Calculated properties

With r²SCAN0, we obtain for Y5Si3 (P63/mcm) a volume of 24.7 A^3/atom.
Calculations on tetragonal cesium tungsten oxide (CsW2O6) (I4_1/amd) with r²SCAN+U yield a magnitude of the W spin magnetic moment with spin-orbit coupling of 0.23 μB and a net spin moment with SOC of 0.87 μB per formula unit.
Calculations on monoclinic RbSb2O4(PO4) (C2/c) with HSE06 hybrid DFT yield a calculated direct gap E_g^dir of 4.40 eV, a calculated band-gap energy (incl. SOC) of 4.33 eV and a calculated E_g^dir (with SOC) of 4.41 eV.
Calculations on tetragonal ordered Ba0.25Sr0.75TiO3(001) (P4/mmm) (top layer TiO2, then SrO, TiO2, SrO, TiO2 and SrO, from the bulk band edges) with r2SCAN meta-GGA yield a surface ionization potential (IP) of 6.52 eV.
Calculations on tetragonal Ba-La-Ag compound BaLa2Ag (P4mm) with r2SCAN meta-GGA yield a per-atom electron population of the occupied Ba(5p) states of 6.0, an occupied Ba 5p band centre relative to E_F of -14.39 eV, a per-atom electron population of the occupied La(5d) states of 2.3, an occupied La 5d band centre relative to E_F of -0.96 eV, a per-atom electron population of the occupied La(4f) states of 0.1 and an occupied La 4f band centre relative to E_F of -0.79 eV.
With r2SCAN meta-GGA, we obtain for monoclinic silver zinc palladium fluoride (AgZnPdF6) (C2/c) a per-axis rms displacement of Ag atoms from equilibrium at 0 K of 0.045 Å, a per-axis rms displacement of Zn atoms from equilibrium at 0 K of 0.047 Å, a per-axis rms displacement of Pd atoms from equilibrium at 0 K of 0.039 Å and a per-axis rms displacement of F atoms from equilibrium at 0 K of 0.069 Å.
Calculations on orthorhombic Ba2UO3N (Immm) with r2SCAN meta-GGA yield an E_hull of 0.0 meV per atom, a crystal binding energy relative to isolated atoms of 6.11 eV/atom, a density ρ of 7.36 g/cm3 and an E_form (SOC) of -2.868 eV/atom.
With r2SCAN meta-GGA, we obtain for rhombohedral vanadium nitride (V3N2) (R-3c) a ΔH_f of -1.15 eV/atom.
Calculations on monoclinic thallium silver vanadium sulfide (Tl2AgVS4) (C2/c) with r²SCAN+rVV10 yield a C11 of 28.5 GPa, a C12 of 18.2 GPa, a C13 of 20.1 GPa, a C22 of 66.6 GPa, a C23 of 14.3 GPa and a C33 of 36.4 GPa.
With r2SCAN meta-GGA, we obtain for monoclinic Ag3S2Br2 (C2/m) a bulk resistivity times mean free path along the axis where the product is largest of 79.9 ×10⁻¹⁶ Ω m².
With HSE06 hybrid DFT, we obtain for a S dopant on a P site in rhombohedral copper tin phosphide (Cu4SnP10) (R3m) (Wyck. 9b, frac. coords. 0.16 0.84 0.83) a charge-state transition level (+/0) referenced to the VBM of 1.03 eV and a charge-state transition level (+/0) under the CBM of 0.01 eV.
With r²SCAN+rVV10, we obtain for osmium-189 Mössbauer spectra of tetragonal thallium hexachloroosmate (I4/mmm) an Os isomer shift relative to a ¹⁸⁹Ir source of 0.93 mm/s.
With r²SCAN+rVV10 with HSE06 band edges, we obtain for rhombohedral CaCN2(11-20) covered by hexagonal WS2(0001) a valence band offset of WS2 with respect to CaCN2 of -0.13 eV and a conduction band offset of WS2 with respect to CaCN2 of -3.48 eV.
With r²SCAN+rVV10, we obtain for cubic Fe4N(111) on top of hexagonal MoS2(0001) (remark: this method failed a lab check: work of separation) an ideal work of separation of 1.35 J/m².
Calculations on monoclinic BaAgB3S6 (Cc) with r2SCAN meta-GGA yield a static dielectric constant κ of 7.2.
Calculations on orthorhombic Sr2TbCu2GaO7 (Ima2) (at 300 kelvin) with r2SCAN meta-GGA yield a third-order anharmonic force in classically sampled thermal configurations as a percent of the harmonic force of 19, a four-phonon percentage of the total scattering rate of heat-carrying phonons of 8 and a percentage of lattice thermal conductivity from wave-like tunnelling of 19.
With r2SCAN meta-GGA, we obtain for cubic barium platinum titanium oxide (Ba2PtTiO6) (Fm-3m) a centroid of the Ba-projected phonon DOS of 121 cm^-1, a centroid of the Pt-projected phonon DOS of 195 cm^-1, a centroid of the Ti-projected phonon DOS of 278 cm^-1 and a centroid of the O-projected phonon DOS of 399 cm^-1.
With DFT-LDA, we obtain for AuCd5 (P-62m) a volume of 18.6 A^3/atom.
Calculations on N on O's site in CaZnOS (P63mc) with r²SCAN with HSE06 band edges yield a zero-phonon energy for electron capture at a centre of charge 0 of 2.19 eV, a relaxation energy E_rel (electron capture, initial charge 0) of 0.64 eV, an average phonon energy ⟨ħω⟩ for electron trapping at a defect of charge 0 of 39 meV, a Huang–Rhys factor S (lower bound, electron capture, q = 0) of 16.3, a classical activation energy for non-radiative electron capture by a centre of charge 0 of 0.93 eV and a peak emission energy E_em for electron capture at charge 0 (if radiative) of 1.54 eV.
With r²SCAN shifted to the HSE06 gap, we obtain for trigonal BaSr2MgSi2O8 (P-3m1) an optical absorption edge at 1 μm⁻¹ (direct transitions only) of 6.93 eV, a calculated absorption edge offset above E_g of 0.27 eV, an optical absorption edge at 10 μm⁻¹ (direct transitions only) of 7.53 eV, an α at 589 nm (direct transitions only) of 0.00 per μm and a limiting efficiency of a 0.5-micrometre-thick solar cell based on the direct absorption spectrum of 0.0 %.
Calculations on cubic Sr-Ag-Sn compound Sr2AgSn (Fm-3m) with r2SCAN meta-GGA yield a volume of 31.3 A^3/atom.
Calculations on rhombohedral barium magnesium aluminum oxide (Ba2MgAl2O6) (R-3m) with r2SCAN meta-GGA yield a density ρ of 4.606 g/cm3, a mean nearest-neighbour distance of 1.920 Å, a lattice parameter along the a axis of 5.777 Å, a lattice parameter c of 16.80 Å and an average distance from Al to its 3 nearest neighbors of 1.689 Å.
Calculations on orthorhombic Ag-Cu-Sn compound Ag2CuSn (Pmmm) with HSE06 hybrid DFT (remark: doubtful: it relaxed to a cell whose proportions differ from the given one's by over 8%) yield a D(E) averaged from about 0.2 eV below to about 0.2 eV above E_F of 0.249 states/eV per atom and an average electron speed at the Fermi level of 12.98 10⁵ m/s.
Calculations on luzonite-type Ga0.75Al0.25As with HSE06 hybrid DFT yield a calculated band-gap energy of 1.66 eV. Measurements on Ga0.75Al0.25As (alloy, F-43m) find a band gap of 1.81 eV (film, 300 K, direct, reflectivity).
Calculations on monoclinic barium magnesium arsenide (Ba2MgAs2) (P2_1/c) with r²SCAN+rVV10 shifted to the HSE06 gap yield a n_∞ of 2.85, an electronic dielectric constant of 8.11, an index of refraction n for 589 nm light of 3.60, a birefringence in the long-wavelength limit of 0.088, a birefringence (λ = 589 nm) of 0.370 and an optical absorption edge at 1 μm⁻¹ (direct transitions only) of 2.09 eV.
Calculations on bcc tungsten (ε_[111] = +0.5%, uniaxial) with DFT (PBEsol) yield a volume of 15.7 A^3/atom. In the lab, unstrained W (Im-3m) shows a volume of 15.85 Å³/atom (298 K, diffraction).
Calculations on tetragonal Ag6GeO4(SeO4) (I4_1/amd) with r2SCAN meta-GGA (remark: without LO-TO splitting) yield a highest optical phonon frequency at Γ of 855 cm^-1.
With optB88-vdW, we obtain for trigonal V-Mo compound V5Mo (P-3m1) a minimum optical phonon frequency ω_min at the Γ point (imaginary modes negative) of 171.7 cm^-1.
With r2SCAN meta-GGA, we obtain for tetragonal Sc-Ru-Zn compound Sc4RuZn3 (P4/mmm) a ΔH_f of -0.49 eV/atom.
Calculations on electron carriers in orthorhombic CuGeON (Pmc2_1) with r²SCAN+SOC yield a maximum power factor per unit relaxation time (PF/τ) for Seebeck magnitudes ≥ 100 μV/K at 600 K of 8.4 ×10¹⁰ W/(m K² s) and a maximum power factor per unit relaxation time (PF/τ) for Seebeck magnitudes ≥ 100 μV/K at 900 K of 18 ×10¹⁰ W/(m K² s).
With HSE06 hybrid DFT, we obtain for monoclinic lithium tin sulfide (Li2SnS3) (C2/c) a calculated direct gap E_g^dir of 2.37 eV, a calculated band-gap energy (incl. SOC) of 2.32 eV and a calculated E_g^dir (with SOC) of 2.37 eV. In experiments on Li2SnS3 (C2/c), the band gap is 2.38 eV (monoclinic) and the band gap is 2.38 eV.
Calculations on CrRhBr6 (C2) with HSE06 hybrid DFT yield a maximum absolute local magnetic moment on Cr (atomic-sphere integration) of 2.91 μB.